Simulation summary

## Ti4Si3Ge in #10, external pressure of 5 GPa
DFT (LDA) results
volume: 13.7 Å³/atom

## SnPb4In2 in #166
PBEsol with the coupling to phonons results
linear specific heat coefficient: 19.49 mJ/(mol K²)

## ZnCd2MgTe4 in #38, bismuth substitutional on tellurium (Bi_Te) (next to 2 Cd, 1 Mg and 1 Zn), 1/16 substitution
r²SCAN+D3(BJ) results
remark: doubtful: it includes the strain energy of another functional's geometry
substitution energy E_sub: 2.33 eV

## hcp Y, external pressure of 4.5 GPa
DFT-PBEsol results
electron-phonon resistivity at 300 K: 52.7 μΩ·cm
observed: Y (P63/mmc) at ambient pressure: resistivity = 59.6 μΩ cm (polycrystal, 295 K, handbook value)

## Cs2SbBrCl5 in I41/amd
HSEsol results
net magnetic moment μ: 0.00 μB/atom

## K2VMo5S6 in Pm
DFT-PBE results
minimum plasma energy ħω_p over all directions: 0.15 eV
max. eigenvalue of the ω_p tensor: 2.96 eV
√⟨v_F²⟩: 3.06 10⁵ m/s
resistivity × mean free path (ρλ): 67.6 10⁻¹⁶ Ω m²
resistivity times electron mean free path along the axis where the product is smallest: 22.9 10⁻¹⁶ Ω m²
transport spin polarization (negative if minority spins dominate): 0.0 %

## InGa2N3 in #119
optB88-vdW results
calculated lowest direct bandgap: 0.536 eV

## AuLu2O2F3 in #166
DFT-HSE06 results
net magnetic moment μ: 0.00 μB/atom